## UAl2 (Cu2Mg type (C15), Fd-3m, 24 atoms per cell)
Experimental results
volume of the conventional unit cell: 474.6 Å³, or 19.77 Å³ per atom

## La3Cu3Bi4 (I-43d, Z = 4)
Experimental results
volume of the conventional unit cell: 991 Å³, or 24.78 Å³ per atom